Crystal  Space group  System  Theory  Remark  Theoretical E_gap [eV]  measured
TiPd5Ge  P4/mmm  -  HSE06  -  0.0  -
Zr2Ru5ZnB2  P4/mbm, #127  -  r²SCAN  -  0.0  -
Y3Au7Si4  C2/m, #12  -  r²SCAN  -  0.0  -
Sc2Ti4O9  Cc  -  HSE06  -  2.1  -
KNaGa2I4  P2/m  -  HSE06  -  3.2  -
HfS2Br2  C2/m, #12  +4.5% biaxial strain parallel to (001), zero out-of-plane strain  HSE06+D3  -  2.5  -
Nb2ZrSeTe5  P3m1, #156  (0001) plane strained biaxially by +2.4%  HSE06+D3(BJ)  -  0.0  -
Cu2InAlSe4  I-42m  -  HSE06  -  1.2  -
NaUO4  R-3m  +3.6% biaxial strain in the (0001) plane, other dimensions held  HSE12s  -  0.0  -
NbSeI  F-43m  (110) surface, 9.4 Å film  HSE06  -  0.4  -
Sn3Ge(HPO3)4  P1, #1  -  HSE06  -  4.4  -
Sr7Cu44As23  Fm-3m, #225  -  r²SCAN  -  0.0  -
Mn3O4F2  P-1  -  HSE06  -  1.3  -
KAg2PCl6  R3  -  r2SCAN50  -  6.8  -
Na8SnSi6O18  R-3m, #166  -  HSE06  -  6.0  -
ScTe5  Cmcm  -  HSE06  -  0.0  -
Ag6MnCl12  R-3, #148  -  HSE06  -  0.0  -
Hg2Ge2AsP3  C2  -  r²SCAN  -  0.1  -
FePtSb6  C2/m  -  HSE06  -  0.5  -
Cs3Ag2O4  Cmcm  -  HSE06  -  2.0  -
K3NaMoWO8  P3m1, #156  +0.5% uniaxial deformation along [11-20]  HSE06  -  6.3  -
Ba6Tb2Al4O15  P2/c, #13  -  HSE06  4f levels left out  5.5  -
Nb3MoTe8  Pm, #6  -  r2SCAN+rVV10  -  0.0  -
Rh2ZnB  Cmcm, #63  (1 1 0) surface plane, d_slab = 5.6 Å  r²SCAN  -  0.0  -
BaLaAgTe2S  Cmcm, #63  -  HSE06  -  1.6  -
Cs4NdAc3S8  R-3m  -  HSE06  4f levels left out  3.4  -
WAs2  I4/mcm, #140  -  SCAN  -  0.0  -
Cs2Ag2TiS4  P42/mcm  on the r2SCAN+rVV10 structure  G0W0 from r2SCAN  -  2.9  optical gap = 2.44 eV (at an unstated temperature, from optical measurements)
NaBaTiBiO6  F-43m, #216  using the NaSrTiBiO6 cell parameters  HSE06  -  2.6  -
Sn4SSeTe2  P4mm, #99  -  LDA  -  0.0  -
hexagonal close-packed Ru  -  -  vdW-DF3-opt1  -  0.0  band gap = 0 eV (a metal, no gap)
Mn3Pb  P63/mmc, #194  -  optB86b-vdW  -  0.0  -